DFT results

Calculations on BaLaGaO4 (P2_12_12_1) with PBEsol ΔSCF, scaled to measurement yield an estimated E_abs (Ce³⁺, lowest 4f→5d) of 3.24 eV. With PBEsol ΔSCF, scaled to measurement, we obtain for GdSiO3 (P2_1/c) an estimated E_abs (Ce³⁺, lowest 4f→5d) of 3.54 eV. With r²SCAN+U ΔSCF, scaled to measurement, we obtain for Ba2Y(BO3)2Cl (P2_1/m) an estimated E_abs (Ce³⁺, lowest 4f→5d) of 3.30 eV. With r²SCAN+U ΔSCF, scaled to measurement, we obtain for GdHO (F-43m) an estimated E_abs (Ce³⁺, lowest 4f→5d) of 2.49 eV.